We ran r2SCAN+rVV10 on BaV(PO4)2 [C2/m] and found that its E_f is -2.81 eV per atom.

We ran PBEsol on AcRu2In2B [P4/mmm] and found that its V/N is 18.9 Å^3/atom.

When orthorhombic ordered K2Mg0.5Zn0.5O2 [I222] is calculated with Slack's formula on r2SCAN's elastic constants, the κ_lat at 300 K from Slack's equation is 0.9 W/(m K).

When cubic ThPo [Pm-3m] is calculated with phonons alone in r2SCAN, at 300 K, the electron λ_mfp(300 K) is 24.6 nm.

When rhombohedral Sr2NdNi4 [R-3m] is calculated with r2SCAN, the density is 5.46 g/cm^3 and the density of states at the Fermi level is 0.608 per eV per atom.

We ran a calculation of effective masses (r2SCAN on HSE06's structure, without spin-orbit coupling) on monoclinic LiGaSeS [Cc] and found that its avg. m_h* is 0.88 m₀, its electron DOS mass is 0.33 m₀, its electron effective mass in the lightest direction is 0.33 m₀, its heaviest principal electron mass is 0.37 m₀, its energy separation to the next conduction band at the CBM is 0.54 eV and its density of states effective mass of holes m_dh is 1.06 m₀.

We ran PBE on MoCu [P4/mmm] and found that its electronic density of states near the Fermi level (within about 0.2 eV) is 0.704 states/eV per atom and its ⟨v_F⟩ is 5.652 10⁵ m/s.

We ran PBE on zinc-blende silicon carbide (+1.5% equibiaxial strain in (110)) and found that its conduction-band effective mass is 0.30 m₀. Measurements on unstrained SiC (zincblende, F-43m) find an electron mass of 0.31 m_e.

When K6PCl3 [R3] is calculated with r2SCAN+rVV10, the density is 1.63 g/cm^3, the energy relative to competing phases is 97 meV atom⁻¹ and the cohesive energy of the solid is 2.72 eV per atom.

We ran the learned potential PET-MAD, at its own relaxed structure and not DFT's on Na5Zn4Sn2P4 [P-3m1] and found that its volume after relaxation with a machine learning potential is 21.66 Å^3/atom, its MLIP formation energy (MLIP-relaxed structures) is -0.452 eV per atom and its ML-potential decomposition energy (negative if stable, all structures relaxed with the same potential) is 28 meV atom⁻¹.

When cubic aluminum arsenide (external pressure of 2 GPa) is calculated with rVV10, the hole conductivity effective mass (directional harmonic mean) is 0.223 m₀.

We ran r2SCAN on the (11-20) trigonal ordered Ga0.5Al0.5P surface [P3m1] (9.6 Å thick) and found that its surface EA is 3.86 eV.

We ran PBEsol on trigonal Rb2PdC2 [P-3m1] and found that its wavenumber of the lowest-lying optical phonon at the Brillouin zone centre (negative if imaginary) is 37.22 1/cm, its direction-averaged optical dielectric constant is 5.422, its lattice thermal conductivity (κ_xx + κ_yy + κ_zz)/3 at 300 K is 6.252 W/(m K), its κ_L perpendicular to c at 300 K is 1.666 W/(m K), its lattice thermal conductivity in the c direction at 300 K is 15.42 W/(m K) and its isotropic average of the lattice thermal conductivity tensor at 300 K in the absence of isotopic disorder is 6.376 W/(m K).

When tetragonal Yb2VO4 [P42/ncm] is calculated with HSE06, the E_f is -2.98 eV per atom.

We ran HSE06 on beta-gallium oxide and found that its calculated E_g is 4.24 eV. When it is measured, the band gap is 4.8 eV (approximate).

We ran r2SCAN+rVV10 on trigonal thallium tellurite (Tl2TeO3) [P-3] and found that its E_f is -0.95 eV per atom.

When SrRu2Ge2 [Fddd] is calculated with r2SCAN, the density is 7.05 g/cm^3, the cohesive energy of the solid is 4.98 eV per atom and the density of states at the Fermi level is 0.20 per eV per atom.

We ran r2SCAN on orthorhombic CaTi2O5 [Cmcm] and found that its density is 3.02 g/cm^3, its energy relative to competing phases is 102 meV atom⁻¹ and its cohesive energy of the solid is 6.51 eV per atom.

When tetragonal AuAlGeSe4 [I-4] is calculated with r2SCAN, the density is 5.71 g/cm^3, the energy relative to competing phases is 59 meV atom⁻¹ and the cohesive energy of the solid is 3.47 eV per atom.

We ran r2SCAN+rVV10 on monoclinic Sr3Ga2As4 [C2/c] and found that its density is 4.85 g/cm^3, its energy relative to competing phases is -7 meV atom⁻¹ and its cohesive energy of the solid is 3.74 eV per atom. Experiment gives Sr3Ga2As4 (C2/c) a density of 4.847 g/cm³ (single crystal, 200 K, calculated from X-ray cell).

We ran LDA on tetragonal PbHCl [P4/nmm] and found that its hole conductivity effective mass (directional harmonic mean) is 0.388 m₀.

When tetragonal HfFe4Al8 [I4/mmm] is calculated with r2SCAN, the V/N is 14.0 Å^3/atom.

We ran RPBE+D3 on tetragonal CsSnP [P4/nmm] and found that its hole conductivity effective mass (directional harmonic mean) is 1.482 m₀.

We ran r2SCAN on La2SiB7 [Pmc21] and found that its V/N is 12.2 Å^3/atom.

When Na2CuFe2O6 [P1] is calculated with r2SCAN, the V/N is 11.0 Å^3/atom.

We ran r2SCAN+U+rVV10 on trigonal manganese(II) bromide (MnBr2) [P-3m1] and found that its highest magnetic moment on any atom is 4.57 Bohr magnetons, its saturation magnetic polarisation J_s is 0.00 T and its FM stabilisation energy against the most favourable competing order is -1 meV per magnetic atom. Experiment gives it an ordered moment of 5 μB (trigonal, for Mn, 1.35 K).

When trigonal WNbCSi [P3m1] is calculated with PET-MAD-S 1.6 (machine-learned potential), the E_f is -0.29 eV per atom.

We ran GW (G0W0@PBE) on zinc-blende boron phosphide [F-43m] (-1% strain applied along the [110] axis) and found that its calculated E_g is 1.80 eV. Experiment gives unstrained BP (F-43m) a band gap of 2.0 eV (300 K).

We ran r2SCAN on CrB-type YGe [Cmcm] and found that its electrical resistivity of a square nanowire 8 nm wide at 300 K (r2SCAN) is 20.3 μΩ·cm.

We ran r2SCAN+rVV10 on monoclinic bismuth monobromide (BiBr) [C2/m] and found that its highest hole effective mass in any crystal direction is 1.01 m₀, its splitting between the top two valence bands at the VBM is 0.25 eV, its smallest splitting between the lowest and next conduction bands near the conduction band minimum is 0.24 eV, its smallest energy separation to the next band among states near the valence band maximum is 0.16 eV, its maximum electron or hole effective mass over all directions is 2.90 m₀ and its DOS effective mass (electron or hole, whichever is larger) is 0.62 m₀.

When hexagonal KHgBi [P-6m2] is calculated with r2SCAN+rVV10, the V/N is 36.8 Å^3/atom.

When rutile platinum dioxide [P42/mnm] is calculated with HSE06, the calculated minimum direct energy gap is 0.62 eV.